rhombohedral B1 C32 Hf32 [R3m] (NSP calculation) was studied in r2SCAN, where its volume equals 12 Å³/atom.
Within r2SCAN, tetragonal Cu9 In1 Sn2 [P4/mmm] is found to have a volume of 14 Å³/atom.
tetragonal Ni1 Pt2 Zn1 [P4/mmm] was studied in r2SCAN, where its volume equals 14 Å³/atom.
Within r2SCAN, hexagonal ordered HfSe₀.₂₅S₀.₇₅ [P6̄m2] is found to have a volume of 18 Å³/atom.
Within r2SCAN, Rb2LuGaBrCl5 [P1] is found to have a volume of 32 Å³/atom.
Within r2SCAN, hexagonal In1 Pd1 Zr1 [P6₃/mmc] is found to have a volume of 19 Å³/atom.
Na4AgBr5 [R-3m] was studied in r2SCAN+rVV10, where its volume equals 25 Å³/atom.
Within rev-vdW-DF2, Au2MgZnAs2 [P-4m2] is found to have a volume of 20 Å³/atom.
Within r2SCAN+rVV10, Eu2PBr [R-3m] is found to have a volume of 28 Å³/atom. Experiment gives Eu2PBr (R-3m) a volume of 30.39 Å³/atom (diffraction).
orthorhombic Ge3 Nb1 Pd2 [Pmc2₁] was studied in r2SCAN, where its volume equals 16 Å³/atom.
Within r2SCAN+U, monoclinic Fe1 La1 Mn1 O6 Sr1 [Cm] is found to have a volume of 12 Å³/atom.
Within r2SCAN+D3(BJ), ZrMoS4 [Cm] is found to have a volume of 20 Å³/atom.
Within r2SCAN, trigonal Be1 Te4 Zn3 [P3m1] is found to have a volume of 27 Å³/atom.
Within HSE06, cubic In2 O7 Ti2 [Fd3̄m] is found to have a volume of 11 Å³/atom.
Within AM05, tetragonal dizirconium silicide [I4/mcm] is found to have a volume of 19 Å³/atom. In experiments on it, the volume is 19.29 Å³/atom (diffraction).
orthorhombic ordered In₀.₂₅Ga₀.₇₅Sb₀.₅As₀.₅ [Pmm2] was studied in HSE06, where its volume equals 27 Å³/atom.
Within HSE06, tetragonal Cu2 Hg1 Se4 Si1 [I4̄2m] is found to have a volume of 23 Å³/atom.
Cu2STe [I-42d] was studied in r2SCAN+rVV10, where its volume equals 20 Å³/atom.
tetragonal Mo4 Ti3 [I4/mmm] was studied in HSE06, where its volume equals 16 Å³/atom.
Within r2SCAN, tetragonal Nb1 Ni12 Zn3 [P4/mmm] is found to have a volume of 11 Å³/atom.
hexagonal N2 S1 Y4 Zn1 [P6̄m2] was studied in r2SCAN, where its volume equals 19 Å³/atom.
monoclinic Cu1 F6 Ni1 Sr1 [C2] was studied in r2SCAN+rVV10, where its volume equals 14 Å³/atom.
rhombohedral B1 Mg7 [R3̄m] was studied in r2SCAN, where its volume equals 20 Å³/atom.
Ag3Au4Sn [I4/mmm] was studied in r2SCAN, where its volume equals 18 Å³/atom.